Computed values

| Crystal | Symmetry | System | Method | Remark | Theoretical bandgap [eV] | lab value |
|---|---|---|---|---|---|---|
| Be2PN3 | Cmc21 | - | DFT-HSE06 | - | 6.36 | - |
| molybdenum ditelluride | P6_3/mmc | - | HSE06+D3 | - | 0.88 | band gap 0.88 eV (2H, 300 K, infrared measurement at ambient conditions) |
| Bi3Na3PaTe8 | R-3m | - | r²SCAN+rVV10 | - | 0.55 | - |
| Ir5Zn | P4/mmm | - | DFT-r2SCAN | - | 0.00 | - |
| InNbRh2Ta | Cmcm | - | DFT-r2SCAN | - | 0.00 | - |
| As2Be | C2/c | - | DFT-HSE06 | - | 1.01 | - |
| AlAu2BaGe | P4/nmm | - | DFT-r2SCAN | - | 0.00 | - |
| Nb2S2Se2Te2W | P3m1 | - | DFT-HSE06 | - | 0.00 | - |
| Ca2Se2Te | I4/mmm | - | DFT-PBEsol | - | 0.20 | - |
| ClF6K3Re | P4/mbm | - | DFT-HSE06 | - | 4.13 | - |
| S2Sb2Te | R-3m | +0.75% biaxial strain in the (0001) plane | DD-r²SCANH | - | 0.98 | - |
| Cu6InRh3Sn2 | C2/m | - | HISS | - | 0.00 | - |
| Ag3AsSe4 | Pmn21 | (100) surface, 15.9 Å film | DFT (LDA) | - | 0.49 | - |
| AlF6V | R-3 | - | r²SCAN+U | - | 1.85 | - |
| lithium hexafluoroplumbate | P-31m | - | r²SCAN0 | - | 6.40 | - |
| AgC2Na | P4/mmm | - | DFT-HSE06 | - | 1.92 | - |
| AsTi7 | I4/mmm | - | DFT-r2SCAN | - | 0.00 | - |
| Ce2N6NdY3 | C2/m | - | DFT-HSE06 | 4f levels left out | 0.00 | - |
| K5O6Tc | C2/m | - | DFT-HSE06 | - | 2.88 | - |
| AlGa2PSe3 | Cm | on the lattice of Ga2AlAsSe3 | DFT-r2SCAN | - | 0.76 | - |
| colquiriite-type CaCrF6Li | - | - | DFT-HSE06 | - | 6.07 | - |
| CsLiNaSb | P2_1/m | - | DD-r²SCANH | - | 1.74 | - |
| SrAg2V4O12 | P4/nbm | - | DFT-HSE06 | - | 3.33 | - |
| AlAs4Ga3 | P3m1 | - | AK13 | - | 1.52 | Ga0.75Al0.25As (alloy, F-43m): band gap 1.81 eV (film, 300 K, direct, reflectivity) |